Simulation summary

HSE06 predicts that MgCdHg2Se4 (I-42m) (+2% biaxial strain in the (110) plane) has a unit-cell edge length a of 6.134 angstrom, a c-axis length of 12.42 angstrom, a D_calc of 6.073 g/cm3, an avg. NN distance rNN of 2.632 angstrom, a shortest center-to-vertex distance in the Hg coordination polyhedron of 2.689 angstrom and a longest Hg bond length in the first coordination shell of 2.698 angstrom.
r2SCAN+D3(BJ) gives Sn3Pt2Se10 (P-3m1, no. 164) (ε_biax = +1% in the (0001) plane) a unit-cell edge length a of 3.823 angstrom, a c-axis length of 28.65 angstrom, a D_calc of 7.033 g/cm3, an avg. NN distance rNN of 2.641 angstrom, a shortest center-to-vertex distance in the Sn coordination polyhedron of 2.710 angstrom and a longest Sn bond length in the first coordination shell of 2.717 angstrom.
r2SCAN gives Ba2Cu2Cr2TeS5 (Pm, no. 6) a unit-cell edge length a of 8.326 angstrom, a lattice constant b of 3.882 angstrom, a c-axis length of 8.670 angstrom, a D_calc of 4.954 g/cm3, an avg. NN distance rNN of 2.522 angstrom and an angle between the a and c axes of the conventional cell of 108.3 degrees.
r2SCAN predicts that ScAlN2 (R3m, no. 160) (at 8 GPa) has a unit-cell edge length a of 3.208 angstrom, a c-axis length of 16.06 angstrom, a D_calc of 3.479 g/cm3, an avg. NN distance rNN of 1.921 angstrom, a shortest center-to-vertex distance in the Al coordination polyhedron of 1.863 angstrom and a longest Al bond length in the first coordination shell of 1.941 angstrom.
r2SCAN gives Sc3NiGa3Ge2 (P-62m, no. 189) a unit-cell edge length a of 6.654 angstrom, a c-axis length of 3.937 angstrom, a D_calc of 6.028 g/cm3 and an avg. NN distance rNN of 2.587 angstrom.
Experiment gives MgTa2O6 (P42/mnm) a = 4.719, c = 9.2 Å (diffraction). r2SCAN+rVV10 predicts that trirutile MgTa2O6 has a unit-cell edge length a of 4.710 angstrom and a c-axis length of 9.177 angstrom.
PBEsol predicts that Ti4Ag3AuZn8 (I4/mmm, no. 139) has a unit-cell edge length a of 7.961 angstrom, a c-axis length of 7.712 angstrom, a D_calc of 8.392 g/cm3 and an avg. NN distance rNN of 2.760 angstrom.
r2SCAN predicts that a substitutional manganese impurity at the magnesium site (site 2 of 4) in Mg6CuGa (Amm2, no. 38) (site fraction 1/24) has a unit-cell edge length a of 4.748 angstrom, a mean dopant–neighbour distance over the 12 closest atoms of 2.930 angstrom and a lattice volume change on a per-atom basis of -1.050 %.
r2SCAN predicts that La2Pd4BiSb3 (P-4m2, no. 115) has a unit-cell edge length a of 4.697 angstrom and a c-axis length of 10.62 angstrom.
r2SCAN gives Lu5Sn3 (P63/mcm) a unit-cell edge length a of 8.704 angstrom and a c-axis length of 6.355 angstrom.
HSE06 predicts that Pb6CdSTe6 (R3m, no. 160) (ε_biax = +0.75% in the (0001) plane) has a unit-cell edge length a of 4.543 angstrom, a c-axis length of 76.53 angstrom, a D_calc of 7.843 g/cm3, an avg. NN distance rNN of 3.165 angstrom, a shortest center-to-vertex distance in the Pb coordination polyhedron of 3.042 angstrom and a longest Pb bond length in the first coordination shell of 3.261 angstrom.
Experiment gives C23H6F10O2S2 (P-1) a = 8.852, b = 9.699, c = 13.129 Å (293 K, X-ray diffraction, on the paper's own axes). rVV10 predicts that C23H6F10O2S2 (P-1) (at 1 GPa) has a unit-cell edge length a of 8.513 angstrom, a lattice constant b of 9.364 angstrom, a c-axis length of 12.70 angstrom, a D_calc of 2.050 g/cm3, an avg. NN distance rNN of 1.323 angstrom and a shortest center-to-vertex distance in the F coordination polyhedron of 1.352 angstrom.
r2SCAN gives Ga2Al2PAs3 (Fmm2) (+0.75% biaxial strain in the (001) plane) a unit-cell edge length a of 8.011 angstrom, a lattice constant b of 8.011 angstrom, a c-axis length of 11.15 angstrom, a D_calc of 4.168 g/cm3, an avg. NN distance rNN of 2.413 angstrom and a shortest center-to-vertex distance in the P coordination polyhedron of 2.386 angstrom.
r2SCAN gives Al3P2As (P3m1) (+1.5% uniaxial strain along [1-100]) a unit-cell edge length a of 3.957 angstrom, a c-axis length of 9.570 angstrom, a D_calc of 2.815 g/cm3, an avg. NN distance rNN of 2.384 angstrom, a shortest center-to-vertex distance in the Al coordination polyhedron of 2.370 angstrom and a longest Al bond length in the first coordination shell of 2.453 angstrom.
PBEsol gives a substitutional erbium impurity at the silicon site (site 1 of 2) in keatite (SiO2) (P43212, no. 96) (site fraction 1/12) a unit-cell edge length a of 7.451 angstrom, a c-axis length of 9.496 angstrom, a mean dopant–neighbour distance over the 4 closest atoms of 2.065 angstrom and a lattice volume change on a per-atom basis of 2.918 %.
As measured, GeS2 (P42/nmc) at ambient pressure has a = 3.469, c = 10.975 Å (powder, Rietveld refinement). As measured, GeS2 (phase not stated) at ambient pressure has a density of 2.94 g/cm³ (287 K). HSE06+D3 predicts that GeS2 (P42/nmc, no. 137) (at 4 GPa) has a unit-cell edge length a of 3.421 angstrom, a c-axis length of 10.34 angstrom, a D_calc of 3.753 g/cm3, an avg. NN distance rNN of 2.209 angstrom, a shortest center-to-vertex distance in the S coordination polyhedron of 2.209 angstrom and a longest S bond length in the first coordination shell of 2.209 angstrom.
r2SCAN gives Sb substituting for P in RhP3 (Im-3) (1 in 24) a unit-cell edge length a of 8.085 angstrom, a mean dopant–neighbour distance over the 4 closest atoms of 2.492 angstrom and a lattice volume change on a per-atom basis of 2.182 %.
r2SCAN gives a substitutional tin impurity at the bismuth site in Ca2BiSbO6 (R3, no. 146) (site fraction 1/4) a unit-cell edge length a of 5.721 angstrom, a c-axis length of 14.85 angstrom, a mean dopant–neighbour distance over the 6 closest atoms of 2.296 angstrom and a lattice volume change on a per-atom basis of -1.279 %.
r2SCAN gives GaAl2P3 (C222) a unit-cell edge length a of 5.466 angstrom, a lattice constant b of 16.40 angstrom, a c-axis length of 5.466 angstrom, a D_calc of 2.936 g/cm3 and an avg. NN distance rNN of 2.366 angstrom.
In the lab, WP (MnP-type orthorhombic, Pnma) shows a = 5.722, b = 3.243, c = 6.211 Å (300 K, Pnma setting, powder X-ray diffraction, on the paper's own axes). In the lab, unstrained WP (MnP-type, Pnma) shows a density of 12.3 g/cm³. r2SCAN predicts that MnP-type WP (Pnma) (+1% biaxial strain in the (010) plane) has a unit-cell edge length a of 5.795 angstrom, a lattice constant b of 3.241 angstrom, a c-axis length of 6.269 angstrom, a D_calc of 12.12 g/cm3, an avg. NN distance rNN of 2.473 angstrom and a shortest center-to-vertex distance in the P coordination polyhedron of 2.473 angstrom.
r2SCAN gives V2W5C2N5 (P3m1, no. 156) a unit-cell edge length a of 2.851 angstrom and a c-axis length of 19.53 angstrom.
r2SCAN predicts that CoCuIn3 (P3m1, no. 156) (ε_biax = +3% in the (11-20) plane) has a unit-cell edge length a of 4.501 angstrom, a c-axis length of 5.484 angstrom, a D_calc of 8.293 g/cm3, an avg. NN distance rNN of 2.663 angstrom, a shortest center-to-vertex distance in the Cu coordination polyhedron of 2.706 angstrom and a longest Cu bond length in the first coordination shell of 3.107 angstrom.
When Pb3O4 (P42/mbc) is measured, a = 8.8, c = 6.56 Å (minium). PBEsol predicts that Pb3O4 (P42/mbc) has a unit-cell edge length a of 8.835 angstrom and a c-axis length of 6.670 angstrom.
Experiment gives GeP (C2/m) a = 15.195, b = 3.634, c = 9.194 Å (single crystal, single-crystal X-ray diffraction, on the paper's own axes). vdW-DF-cx predicts that monoclinic GeP (C2/m, no. 12) has a unit-cell edge length a of 14.620 angstrom, a lattice constant b of 3.672 angstrom, a c-axis length of 9.042 angstrom and a lattice angle β of 98.15 degrees.
r2SCAN gives a substitutional barium impurity at the rubidium site in RbGaH2 (Pnma, no. 62) (site fraction 1/16) a unit-cell edge length a of 7.462 angstrom, a lattice constant b of 4.567 angstrom, a c-axis length of 9.346 angstrom, a mean dopant–neighbour distance over the 8 closest atoms of 2.876 angstrom and a lattice volume change on a per-atom basis of 0.299 %.
r2SCAN predicts that Ni2InTe (Pbcm, no. 57) has a unit-cell edge length a of 8.000 angstrom, a lattice constant b of 6.807 angstrom and a c-axis length of 5.119 angstrom.
Experiment gives Cu3Mg(OH)6Cl2 (P-3m1) a = 6.273, c = 5.747 Å (293 K, diffraction). AM05 predicts that haydeeite (Cu3Mg(OH)6Cl2) has a unit-cell edge length a of 6.236 angstrom and a c-axis length of 5.760 angstrom.
r2SCAN predicts that Pd2CdIn5 (Amm2) (at 2 GPa) has a unit-cell edge length a of 8.730 angstrom, a lattice constant b of 3.856 angstrom, a c-axis length of 9.902 angstrom, a D_calc of 8.960 g/cm3, an avg. NN distance rNN of 2.788 angstrom and a shortest center-to-vertex distance in the Cd coordination polyhedron of 2.838 angstrom.
HSE06 gives a substitutional indium impurity at the niobium site in ilmenite-type LiNbO3 (R-3, no. 148) (site fraction 1/8) a unit-cell edge length a of 5.221 angstrom, a c-axis length of 14.40 angstrom, a mean dopant–neighbour distance over the 6 closest atoms of 2.142 angstrom and a lattice volume change on a per-atom basis of 1.660 %.
r2SCAN predicts that Sr6Au9Ag3Al10Cd2 (P2, no. 3) (long dopant–dopant distance) has a unit-cell edge length a of 6.383 angstrom, a lattice constant b of 10.62 angstrom, a c-axis length of 10.19 angstrom and a minimum distance between the two cadmium atoms of 6.590 angstrom.
In the lab, YNi2B2C (I4/mmm) shows a = 3.533 Å (298 K). r2SCAN gives YNi2B2C (I4/mmm) a unit-cell edge length a of 3.523 angstrom, a c-axis length of 10.38 angstrom, a D_calc of 6.181 g/cm3, an avg. NN distance rNN of 1.855 angstrom, a shortest center-to-vertex distance in the Ni coordination polyhedron of 2.078 angstrom and a longest Ni bond length in the first coordination shell of 2.078 angstrom.
r2SCAN gives FePtNi (I4mm, no. 107) (ε_biax = +2.4% in the (110) plane) a unit-cell edge length a of 2.681 angstrom, a c-axis length of 10.87 angstrom, a D_calc of 13.18 g/cm3, an avg. NN distance rNN of 2.532 angstrom, a shortest center-to-vertex distance in the Fe coordination polyhedron of 2.479 angstrom and a longest Fe bond length in the first coordination shell of 2.712 angstrom.